We ran r²SCAN on FePd6Au2 [C2/m] and found that its bulk modulus B is 178 GPa.

We ran r²SCAN on MgZnF4 [#119] and found that its bulk modulus B is 83 GPa.

We ran SCAN, Reuss's bound, as under hydrostatic pressure on KPb2Cl5 [#14] (remark: it relaxed far from the starting structure) and found that its bulk modulus B is 24 GPa.

We ran r²SCAN on MgV2Ru3 [#164] and found that its bulk modulus B is 229 GPa.

We ran r²SCAN on Sc2FeAgC [#123] and found that its bulk modulus B is 118 GPa.

We ran r²SCAN on Sc3Ru2Rh [P4/mmm] and found that its bulk modulus B is 151 GPa.

We ran GGA-PBEsol on Sr2Fe2OS2Cl2 [#139] and found that its bulk modulus B is 66 GPa.

We ran r²SCAN on Mg4Ti3VN8 [#166] and found that its bulk modulus B is 213 GPa.

We ran PET-OMAD-S (machine-learned potential) on Ba4In2TeSe7 [#1] and found that its bulk modulus B is 32 GPa.

We ran r²SCAN on Zr6Cu7Zn16 [#225] and found that its bulk modulus B is 125 GPa.

We ran r²SCAN on ZrTi5N6 [C2/m] and found that its bulk modulus B is 284 GPa.

When KAuF4 [#140] is calculated with r²SCAN, the bulk modulus B is 28 GPa.

We ran r²SCAN on CsYMo2O8 [#13] and found that its bulk modulus B is 39 GPa.

When PdS2O5 [#63] is calculated with r2SCAN+rVV10, the bulk modulus B is 20 GPa.

We ran PBE+D3 on tetragonal WSi2 and found that its bulk modulus B is 236 GPa. Measurements on it find a bulk modulus of 222 GPa.

When Ba3(AsO4)2 [#166] is calculated with r²SCAN, the bulk modulus B is 78 GPa.

When Pb2Sb2S5 [Pnma] is calculated with r2SCAN+rVV10, the bulk modulus B is 36 GPa.

We ran r2SCAN+U on denningite-type CuMnTe4O10 and found that its bulk modulus B is 54 GPa.

We ran HSE on EuIrGe3 [#107] and found that its bulk modulus B is 98 GPa. Experimentally, it has a bulk modulus of 100 GPa (powder, 295 K, synchrotron XRD to 38 GPa in neon).

We ran r²SCAN on Sr6YAl(BO3)6 [#148] and found that its bulk modulus B is 93 GPa.

When Ti2Ni3Ge [P63/mmc] is calculated with r²SCAN, the bulk modulus B is 187 GPa.

When CsRb2TlCl6 [#146] is calculated with SG4, the bulk modulus B is 13 GPa.

We ran r2SCAN+rVV10 on Ba2NiAs2 [#12] and found that its bulk modulus B is 51 GPa.

We ran SevenNet-0 (machine-learned potential) on Rb2PdPtO4 [#1] and found that its bulk modulus B is 31 GPa.